Calculated properties

DFT-r2SCAN gives Ba₂PdZn₃ (Fmmm) an energy above hull of 39 meV/atom, a cohesive energy of 2.46 eV/atom, a states at Fermi level of 0.55 per eV per atom, an unenhanced Sommerfeld coefficient of 7.80 mJ/(mol K²) and a density of 5.83 g/cm³.

DFT-r2SCAN gives NiPdBi₂ (P3̄m1) an energy above hull of 30 meV/atom, a cohesive energy of 3.46 eV/atom, a states at Fermi level of 0.57 per eV per atom, an unenhanced Sommerfeld coefficient of 5.36 mJ/(mol K²), a density of 11.56 g/cm³ and a formation energy with spin-orbit coupling of -0.070 eV/atom.

DFT-r2SCAN gives YPd₇Cu₅ (Imm2) an energy above hull of 14 meV/atom, a cohesive energy of 4.36 eV/atom, a states at Fermi level of 0.27 per eV per atom, an unenhanced Sommerfeld coefficient of 8.3 mJ/(mol K²) and a density of 10.1 g/cm³.

DFT-r2SCAN gives Y2MgFe2 (Cmmm) an energy above hull of 108 meV/atom, a cohesive energy of 3.80 eV/atom, a states at Fermi level of 0.78 per eV per atom, an unenhanced Sommerfeld coefficient of 9.25 mJ/(mol K²) and a density of 4.68 g/cm³.

r2SCAN+U gives Li₂AgMnCl₆ (P1) an energy above hull of 22 meV/atom, a states at Fermi level of 0.15 per eV per atom, an unenhanced Sommerfeld coefficient of 3.4 mJ/(mol K²) and a density of 3.11 g/cm³.

DFT-r2SCAN gives TaNi₅Al₄ (P4/mmm) an energy above hull of 23 meV/atom, a cohesive energy of 5.14 eV/atom, a states at Fermi level of 0.54 per eV per atom, an unenhanced Sommerfeld coefficient of 12.7 mJ/(mol K²), a density of 7.94 g/cm³ and a formation energy with spin-orbit coupling of -0.577 eV/atom.

DFT-r2SCAN predicts that EuHg₂ (P6/mmm) has an energy above hull of 0.0 meV/atom, a cohesive energy of 1.59 eV/atom, a states at Fermi level of 0.71 per eV per atom, an unenhanced Sommerfeld coefficient of 5.04 mJ/(mol K²), a density of 11.48 g/cm³ and a formation energy with spin-orbit coupling of -0.625 eV/atom.

DFT-r2SCAN predicts that FeNi₂Al₄ (R3̄m) has an energy above hull of 19 meV/atom, a cohesive energy of 4.56 eV/atom, a states at Fermi level of 0.25 per eV per atom, an unenhanced Sommerfeld coefficient of 4.06 mJ/(mol K²) and a density of 5.08 g/cm³.

DFT-r2SCAN predicts that Ta2Nb2Mo3 (R-3m) has an energy above hull of 84 meV/atom, a cohesive energy of 6.60 eV/atom, a states at Fermi level of 0.80 per eV per atom, an unenhanced Sommerfeld coefficient of 13.23 mJ/(mol K²), a density of 11.78 g/cm³ and a formation energy with spin-orbit coupling of -0.076 eV/atom.

DFT-r2SCAN gives Cr₄ZnAlC₂ (P6̄m2) an energy above hull of 38 meV/atom, a cohesive energy of 4.33 eV/atom, a states at Fermi level of 0.49 per eV per atom, an unenhanced Sommerfeld coefficient of 9.12 mJ/(mol K²) and a density of 5.97 g/cm³.

r2SCAN+rVV10 gives rock-salt tin telluride (SnTe) an energy above hull of 0.0 meV/atom, a cohesive energy of 3.27 eV/atom, a states at Fermi level of 0.002 per eV per atom, an unenhanced Sommerfeld coefficient of 0.012 mJ/(mol K²), a density of 6.46 g/cm³ and a formation energy with spin-orbit coupling of -0.270 eV/atom. Measurements on it find a cohesive energy of 568 kJ/mol, or 2.94 eV per atom (heats of formation), a density of 6.48 g/cm³ and a formation enthalpy of -60.67 kJ/mol (298 K, mass spectrometry of the vapour).

DFT-r2SCAN predicts that Sc₂Zr₄Sn₃N₃ (C2/c) has an energy above hull of 82 meV/atom, a cohesive energy of 5.87 eV/atom, a states at Fermi level of 0.41 per eV per atom, an unenhanced Sommerfeld coefficient of 11.5 mJ/(mol K²), a density of 6.87 g/cm³ and a formation energy with spin-orbit coupling of -1.288 eV/atom.

DFT-r2SCAN predicts that InTi₄N₂S (P6̄m2) has an energy above hull of 25 meV/atom, a cohesive energy of 5.69 eV/atom, a states at Fermi level of 0.52 per eV per atom, an unenhanced Sommerfeld coefficient of 9.84 mJ/(mol K²) and a density of 5.74 g/cm³.

DFT-r2SCAN predicts that Hf₂TiIr₃ (Immm) has an energy above hull of 0.0 meV/atom, a cohesive energy of 7.50 eV/atom, a states at Fermi level of 0.36 per eV per atom, an unenhanced Sommerfeld coefficient of 5.10 mJ/(mol K²), a density of 16.09 g/cm³ and a formation energy with spin-orbit coupling of -1.039 eV/atom.

DFT-r2SCAN predicts that FeNi₃ (P6₃/mmc) has an energy above hull of 21 meV/atom, a cohesive energy of 4.76 eV/atom, a states at Fermi level of 0.65 per eV per atom, an unenhanced Sommerfeld coefficient of 6.16 mJ/(mol K²) and a density of 8.89 g/cm³.

DFT-r2SCAN gives LaMgAu₄Ga₂ (R3̄m) an energy above hull of 83 meV/atom, a cohesive energy of 3.70 eV/atom, a states at Fermi level of 0.36 per eV per atom, an unenhanced Sommerfeld coefficient of 6.88 mJ/(mol K²), a density of 11.43 g/cm³ and a formation energy with spin-orbit coupling of -0.579 eV/atom.

DFT-r2SCAN gives Ca₂PaRh₂ (C2/c) an energy above hull of 0.0 meV/atom, a cohesive energy of 4.90 eV/atom, a states at Fermi level of 0.67 per eV per atom, an unenhanced Sommerfeld coefficient of 7.85 mJ/(mol K²), a density of 6.84 g/cm³ and a formation energy with spin-orbit coupling of -0.624 eV/atom.

DFT-r2SCAN gives Y₄ZrP₅ (I4/mmm) an energy above hull of 26 meV/atom, a cohesive energy of 5.69 eV/atom, a states at Fermi level of 0.18 per eV per atom, an unenhanced Sommerfeld coefficient of 4.3 mJ/(mol K²) and a density of 4.57 g/cm³.

DFT-r2SCAN gives Sr₁₂RhAu₆ (R3̄) an energy above hull of 33 meV/atom, a cohesive energy of 3.05 eV/atom, a states at Fermi level of 0.47 per eV per atom, an unenhanced Sommerfeld coefficient of 21.1 mJ/(mol K²), a density of 5.46 g/cm³ and a formation energy with spin-orbit coupling of -0.553 eV/atom.

DFT-r2SCAN predicts that La₃Co₃Bi (P2₁/m) has an energy above hull of 116 meV/atom, a cohesive energy of 4.34 eV/atom, a states at Fermi level of 0.64 per eV per atom, an unenhanced Sommerfeld coefficient of 10.57 mJ/(mol K²), a density of 7.45 g/cm³ and a formation energy with spin-orbit coupling of -0.303 eV/atom.

DFT-r2SCAN gives Ti₃Mo₃Ge₂Si (P6̄2m) an energy above hull of 25 meV/atom, a cohesive energy of 5.36 eV/atom, a states at Fermi level of 0.77 per eV per atom, an unenhanced Sommerfeld coefficient of 16.47 mJ/(mol K²) and a density of 7.24 g/cm³.

DFT-r2SCAN gives Ba2Ag4Sn3Sb (P-4m2) an energy above hull of 72 meV/atom, a cohesive energy of 3.22 eV/atom, a states at Fermi level of 0.49 per eV per atom, an unenhanced Sommerfeld coefficient of 11.5 mJ/(mol K²), a density of 7.27 g/cm³ and a formation energy with spin-orbit coupling of -0.430 eV/atom.

DFT-r2SCAN predicts that Y4ZrAs5 (I4/m) has an energy above hull of 16 meV/atom, a cohesive energy of 5.36 eV/atom, a states at Fermi level of 0.21 per eV per atom, an unenhanced Sommerfeld coefficient of 5.0 mJ/(mol K²) and a density of 5.78 g/cm³.

DFT-r2SCAN gives CaRhGe₂ (Cmcm) an energy above hull of 62 meV/atom, a cohesive energy of 4.51 eV/atom, a states at Fermi level of 0.42 per eV per atom, an unenhanced Sommerfeld coefficient of 4.00 mJ/(mol K²) and a density of 6.05 g/cm³.

DFT-r2SCAN predicts that SrMgAgZn (R3m) has an energy above hull of 41 meV/atom, a cohesive energy of 2.16 eV/atom, a states at Fermi level of 0.52 per eV per atom, an unenhanced Sommerfeld coefficient of 4.88 mJ/(mol K²) and a density of 4.56 g/cm³.

DFT-r2SCAN predicts that MoPd₆Al (P4/mmm) has an energy above hull of 47 meV/atom, a cohesive energy of 4.55 eV/atom, a states at Fermi level of 0.42 per eV per atom, an unenhanced Sommerfeld coefficient of 7.84 mJ/(mol K²) and a density of 10.74 g/cm³.

DFT-r2SCAN predicts that MgTi2Rh3 (P4/mmm) has an energy above hull of 6 meV/atom, a cohesive energy of 5.39 eV/atom, a states at Fermi level of 0.59 per eV per atom, an unenhanced Sommerfeld coefficient of 8.40 mJ/(mol K²) and a density of 8.01 g/cm³.

DFT-r2SCAN predicts that Pt₂CuGe (Fmmm) has an energy above hull of 78 meV/atom, a cohesive energy of 5.05 eV/atom, a states at Fermi level of 0.26 per eV per atom, an unenhanced Sommerfeld coefficient of 2.48 mJ/(mol K²), a density of 15.34 g/cm³ and a formation energy with spin-orbit coupling of -0.242 eV/atom.

DFT-r2SCAN gives Sm4Pd10In21 (C2/m) an energy above hull of 0.0 meV/atom, a states at Fermi level of 0.31 per eV per atom, an unenhanced Sommerfeld coefficient of 25.6 mJ/(mol K²) and a density of 9.13 g/cm³.

DFT-r2SCAN predicts that Mg₄NiBi₂ (I4/mcm) has an energy above hull of 127 meV/atom, a cohesive energy of 2.44 eV/atom, a states at Fermi level of 0.44 per eV per atom, an unenhanced Sommerfeld coefficient of 7.21 mJ/(mol K²), a density of 6.13 g/cm³ and a formation energy with spin-orbit coupling of -0.155 eV/atom.

DFT-r2SCAN predicts that La2NiGa7 (P4mm) has an energy above hull of 15 meV/atom, a cohesive energy of 3.88 eV/atom, a states at Fermi level of 0.22 per eV per atom, an unenhanced Sommerfeld coefficient of 5.1 mJ/(mol K²) and a density of 7.04 g/cm³.

DFT-r2SCAN gives Zr₆RuCu₅ (Cmmm) an energy above hull of 51 meV/atom, a cohesive energy of 5.20 eV/atom, a states at Fermi level of 0.84 per eV per atom, an unenhanced Sommerfeld coefficient of 23.8 mJ/(mol K²) and a density of 7.72 g/cm³.